| crystal | space group | system | method | remark | result | experimental value |
|---|---|---|---|---|---|---|
| magnesium beryllium mercury telluride (MgBeHg2Te4) | P3m1 | - | DFT (PBEsol) | without LO-TO splitting | highest phonon wavenumber at q = 0 (without LO–TO splitting) 449 cm-1 | - |
| calcium iridium oxide (Ca2IrO4) | Cmmm | (110) slab, outermost layer a half-occupied layer of Ca, subsurface O | r2SCAN meta-GGA | - | local moment on the iridium atoms nearest the surface 0.45 μB | - |
| Pb(001)/baddeleyite-type HfO2(001) | - | - | r2SCAN+rVV10 with HSE06 band edges | - | φBn 1.47 eV | - |
| HfZr3SiC2 | Cmcm | - | DFT (PBEsol) | - | density of states within about 0.4 eV of the Fermi energy 0.466 states/eV per atom | - |
| Zr-Ga-Al compound Zr2Ga2Al | Fdd2 | - | r2SCAN meta-GGA | metallic, and in good metals electrons carry most of the heat | K/G 1.55; longitudinal speed of sound 5.96 km/s; shear sound velocity 3.51 km/s; average sound velocity 3.89 km/s; θD 441 K; κ_min 1.0 W/m·K | - |
| SnBaTeO6 | P312 | - | r2SCAN meta-GGA | - | dE_g/dP 45.8 meV/GPa; calculated band gap volume deformation potential -3.95 eV; calculated direct-gap volume deformation potential aV -4.15 eV; bulk modulus under hydrostatic loading 86.4 GPa | - |
| c-BN | - | C-vacancy pair (C_{B}–V_{B}) | PBE0 | - | ε(+1/0) − Ev 1.51 eV; ε(0/−1) − Ev 2.66 eV; ε(−1/−2) − Ev 3.37 eV | - |
| Fe-Co-In compound FeCo2In4 | I4/mmm | - | r2SCAN meta-GGA | doubtful | wavenumber of the lowest-lying optical phonon at the Brillouin zone centre (negative if imaginary) 37.34 cm-1 | - |
| Pd-Cu-Ag compound Pd5CuAg4 | P4/mmm | - | r2SCAN meta-GGA | - | CIE 1976 lightness 80; CIELAB a* 1; b* 6; C* 6 | - |
| SrGeN2O8 | C2/m | - | DFT (PBEsol) | - | wavenumber of the lowest-lying optical phonon at the Brillouin zone centre (negative if imaginary) -54.06 cm-1; average ε∞ 3.592; directionally averaged long-wavelength refractive index 1.895 | - |
| Sr-Ni-Sn compound SrNi5Sn3 | Cmcm | - | r2SCAN meta-GGA | - | mean net atomic charge of Sr from Bader analysis 1.40 e; mean net atomic charge of Ni from Bader analysis -0.32 e; mean net atomic charge of Sn from Bader analysis 0.07 e | - |
| cubic BAs | - | Be-Si pair (Be_{B}–Si_{As}) | r2SCAN meta-GGA | - | minimum energy found with respect to the nearest pair for charge -2 and defect–defect distance 3.97 Å -0.84 eV | - |
| iron aluminum silicide (Fe8Al2Si) | C2/m | - | r2SCAN meta-GGA | - | C11 320 GPa; C12 77.1 GPa; C13 59.8 GPa; C22 258 GPa; C23 81.4 GPa; C33 331 GPa | - |
| interface of GaAs0.75P0.125Sb0.125 with GaAs on a (001) GaAs substrate | - | - | HSE06 + spin-orbit coupling | - | CBO (GaAs − GaAs0.75P0.125Sb0.125) -0.035 eV; VBO (GaAs0.75P0.125Sb0.125 − GaAs) 0.154 eV; calculated bandgap of GaAs0.75P0.125Sb0.125 1.185 eV; calculated bandgap of GaAs 1.304 eV | - |
| lanthanum iridium zinc germanide (La2IrZn3Ge4) | P-4m2 | - | r2SCAN meta-GGA | - | E_form -0.6 eV atom⁻¹ | - |
| lithium lanthanum neptunium selenide (Li3La2NpSe6) | C2/m | - | r2SCAN+rVV10 | - | V/N 25 Å^3/atom | - |
| rubidium lithium manganese chloride (RbLiMnCl4) | P21/m | - | r2SCAN+U+rVV10 | - | size of the Li NMR quadrupolar coupling CQ 0.042 MHz; position of the highest-frequency peak in the lithium NQR spectrum 0.023 MHz; electric field gradient Vzz at Mn -5.35 ×10²¹ V/m²; asymmetry parameter of the electric field gradient at Mn 0.18; size of the Mn NMR quadrupolar coupling CQ 42.7 MHz; position of the highest-frequency peak in the manganese NQR spectrum 12.7 MHz | - |
| Mg-Rh-Al compound Mg2Rh3Al | Cmmm | - | r2SCAN meta-GGA | - | size of the Al NMR quadrupolar coupling CQ 2.65 MHz; position of the highest-frequency peak in the aluminum NQR spectrum 0.794 MHz | - |
| GeS2 | I-42d | +2.4% axial strain along [110] at fixed cross-section | HSE06 hybrid DFT | - | calculated band gap Eg 3.9 eV | unstrained GeS2 (amorphous): optical gap = 3.15 eV |
| 4H-SnS2 | - | - | rev-vdW-DF2 | without LO-TO splitting | highest phonon wavenumber at q = 0 (without LO–TO splitting) 337 cm-1 | SnS2 (P-3m1): highest zone-centre phonon = 339 cm⁻¹ (single crystal, room-temperature far-infrared reflectivity) |
| barium manganese vanadium oxide (BaMn2V2O8) | I41/acd | - | r2SCAN+U | - | u_rms of O along c at 298 K 0.098 Å; u_rms,⊥c(O, 298 K) 0.098 Å | - |
| bismuth iron titanium oxide (Bi2FeTiO6) | Pm | - | r2SCAN+U shifted to the HSE06 gap | - | long-wavelength index of refraction 2.32; ε∞ 5.39; index of refraction at 589 nm 2.47; long-wavelength refractive-index anisotropy 0.074; Δn at 589 nm 0.089; direct absorption onset at α = 1 μm⁻¹ 2.18 eV | - |
| KHoO2 | R-3m | - | r2SCAN+rVV10 | - | V/N 16 Å^3/atom | - |
| Ca-Al compound Ca5Al | Pnma | - | r2SCAN meta-GGA | - | nearest-neighbour Ca–Al distance 3.14 Å | - |